When unstrained SnHgCu2S4 (I-42m) is measured, the band gap is 0.9 eV (powder, diffuse reflectance). Calculations on SnHgCu2S4 (I-42m) ((001) biaxial strain, ε = -3%) with HSE06 hybrid DFT yield a calculated smallest valence-to-conduction band gap at the same k-point of 0.824 eV.

Calculations on Ni2Y3Ge3 (Cmcm) with r2SCAN meta-GGA yield an average volume per atom of 19.0 Å3/atom.

With r2SCAN meta-GGA, we obtain for TiNaKO3 (Cmcm) an electron polaron level below the CBM of 1.74 eV, an energy gain on self-trapping of an excess electron of 0.67 eV and a small electron polaron binding energy on a metal or metalloid site of 0.67 eV.

With r2SCAN+U, we obtain for FePO4 (Pna21) a main component Vzz of the EFG tensor at Fe of 1.20 ×10²¹ V/m², an asymmetry parameter of the electric field gradient at Fe of 0.78, a main component Vzz of the EFG tensor at P of -0.30 ×10²¹ V/m² and an asymmetry parameter of the electric field gradient at P of 0.11.